Computed values

CdO in R3m, No. 160
functional: vdW-DF
volume per atom: 17 Å³/atom
experiment: CdO (Fm-3m): volume 12.95 Å³/atom (diffraction)

tetragonal YNbO4 in I41/a, Y on Nb's site
functional: HSE
E(0/+1) - E_VBM: 0.98 eV
E_CBM - E(0/+1): 4.47 eV
E(−2/0) - E_VBM: 1.21 eV
E_CBM - E(−2/0): 4.25 eV